r²SCAN run on SrBe2Ge2 (space group P4/nmm) finished: average volume per atom = 17.1 Å³/atom
r²SCAN run on WC-type niobium mononitride finished: average volume per atom = 10.9 Å³/atom; vs measured: volume 10.44 Å³/atom (diffraction)
r²SCAN run on tetragonal Ba5 Bi2 Tl1 (space group No. 140) finished: average volume per atom = 44.0 Å³/atom
r²SCAN run on hexagonal Be3 Dy1 Pt2 (space group No. 191) finished: average volume per atom = 14.2 Å³/atom